Laboratory data

Measurements on HfPd2In (Fm-3m, 16 atoms per cell, polycrystal, powder XRD) yield a volume of the unit cell of 278.4 Å³.
Measurements on MnO (rocksalt, Fm-3m, 8 atoms per cell, 300 K, diffraction) yield a volume of the unit cell of 87.82 Å³.
By experiment, one obtains for Y3GaO6 (Cmc21, Z = 4, powder, 295 K, X-ray diffraction) a volume of the unit cell of 529.8 Å³.
By experiment, one obtains for UTeN (PbFCl type, P4/nmm, 6 atoms per cell, X-ray diffraction) a volume of the unit cell of 119.5 Å³.
Measurements on CeOI (tetragonal, P4/nmm, Z = 2, 19.4 K, powder neutron diffraction) yield a volume of the unit cell of 153.4 Å³.
Measurements on Cu2HgGeS4 (stannite, I-42m, Z = 2, 300 K) yield a volume of the unit cell of 317.4 Å³.
By experiment, one obtains for SiC (moissanite, P63mc, 12 atoms per cell, 6 formula units per cell) a volume of the unit cell of 123.8 Å³.
By experiment, one obtains for RbFe(MoO4)2 (P-3m1, Z = 1) a volume of the unit cell of 209.7 Å³.
Measurements on SmRh2 (MgCu2 type, Fd-3m, Z = 8, Rh-rich) yield a volume of the unit cell of 420.5 Å³.
Measurements on Tm3Co29Si4B10 (P4/nmm, 92 atoms per cell, diffraction) yield a volume of the unit cell of 979.8 Å³.
Measurements on Gd2CuTe2S2O14 (P-1, Z = 1, 100 K, diffraction) yield a volume of the unit cell of 283.3 Å³.
By experiment, one obtains for PuPd3 (Pm-3m, 4 atoms per cell, diffraction) a volume of the unit cell of 69.17 Å³.
By experiment, one obtains for NaSr3RuO6 (R-3c, hexagonal axes, 66 atoms per cell, diffraction) a volume of the unit cell of 920.2 Å³.
Measurements on Y2CuTe2S2O14 (P-1, 21 atoms per cell, 298 K, diffraction) yield a volume of the unit cell of 278.6 Å³.
By experiment, one obtains for CdS (zincblende, F-43m, 8 atoms per cell, synthetic) a volume of the unit cell of 197.1 Å³.
Measurements on PBr7 (Pnma, Z = 4, diffraction) yield a volume of the unit cell of 1091 Å³.